DFT results

We ran r2SCAN with HSE06 band edges on the Si_P defect in beta-CdP2 (site 8b, x/a = 0.19, y/b = 0.71, z/c = 0.43) and found that its 300 K emission peak width (FWHM) for capture of a CBM electron by the 0 charge state is 0.23 eV.
We ran r2SCAN meta-GGA on BaHo2O4 [Pnma, #62] (evaluated at temperature T = 600 K) and found that its κ_L is 3.2 W/m·K, its lattice thermal conductivity κ_pure of isotopically pure material is 3.2 W/m·K, its κ_L at 100 nm grain size is 2.5 W/m·K, its lattice contribution to the thermal diffusivity is 1.2 mm²/s, its volumetric specific heat at constant volume is 2.59 MJ/(m³ K) and its heat-capacity-weighted anharmonic linewidth (% of frequency) is 4.9.
When Bi2MnTiO6 [Pm, #6] is calculated with r2SCAN+U, the slope of E_g versus pressure is -131 meV/GPa, the computed change in band gap per unit volumetric strain is 6.84 eV, the computed rate of change of the minimum vertical gap with the natural logarithm of volume is 7.22 eV, the fractional change in magnetic moment per fractional change in volume is 0.05 and the bulk modulus under hydrostatic loading is 52.2 GPa.
When the Mn_Li defect in Li8TaNb7O24 [R3, #146] (3a site at x = 0, y = 0, z = 0.5, growth conditions giving the lowest defect formation energy) is calculated with r2SCAN with HSE06 band edges (remark: further charges may be stable), the formation energy for E_F in the middle of the band gap is -2.07 eV.
When LaRhIrGe2 [I-4m2, #119] is calculated with r2SCAN meta-GGA, the elastic constant C11 is 244 GPa, the elastic constant C12 is 103 GPa, the elastic constant C13 is 87.7 GPa, the elastic constant C33 is 176 GPa, the elastic constant C44 is 86.5 GPa and the elastic constant C66 is 106 GPa.
We ran HSEsol on K3WO4F [P-43m, #215] and found that its computed band gap E_g is 6.26 eV.
We ran r2SCAN meta-GGA on Au2CuAlTe4 [Aem2] (at 1.5 GPa) and found that its lattice parameter along the a axis is 8.584 Å, its unit-cell parameter b is 8.549 Å, its cell parameter along the c axis is 12.17 Å, its ρ_calc is 7.397 g/cm³, its average nearest-neighbor distance is 2.592 Å and its shortest Cu nearest-neighbour distance is 2.531 Å.
When the Vac_V defect in scheelite-type YVO4 is calculated with HSE06 hybrid DFT (remark: further charges may be stable), the (5-/2-) level relative to the valence band maximum is 3.30 eV and the (5-/2-) level's depth below the conduction band minimum is 1.10 eV.
We ran r2SCAN meta-GGA on La2Rh3InGe4 [P-4m2, #115] and found that its electron occupation of the 5d subshell per lanthanum atom is 2.1, its DOS-weighted average of E − E_F over occupied La 5d states is -2.49 eV, its electron occupation of the 4f subshell per lanthanum atom is 0.2, its DOS-weighted average of E − E_F over occupied La 4f states is -1.71 eV, its electron occupation of the 4d subshell per rhodium atom is 8.4 and its DOS-weighted average of E − E_F over occupied Rh 4d states is -2.45 eV.
In the lab, Cu3Sn (Cmcm) shows a volume of 14.29 Å³/atom (293 K, diffraction). When Cu3Sn [I4/mmm, #139] is calculated with HSE06 hybrid DFT, the V/N is 14.4 Å³ per atom.
We ran r2SCAN meta-GGA on Y2PdPtIn4 [Amm2, #38] and found that its electron occupation of the 5s subshell per indium atom is 1.1, its DOS-weighted average of E − E_F over occupied In 5s states is -6.11 eV, its electron occupation of the 5p subshell per indium atom is 2.2 and its DOS-weighted average of E − E_F over occupied In 5p states is -2.92 eV.
We ran r2SCAN+rVV10 on Tl3Ac2BiS6 [C2/m, #12] and found that its electron occupation of the 6s subshell per thallium atom is 1.9, its occupied Tl 6s band center relative to the valence band maximum is -4.16 eV, its electron occupation of the 6p subshell per thallium atom is 0.9, its electron occupation of the 6s subshell per bismuth atom is 2.0, its occupied Bi 6s band center relative to the valence band maximum is -9.89 eV and its electron occupation of the 6p subshell per bismuth atom is 2.1.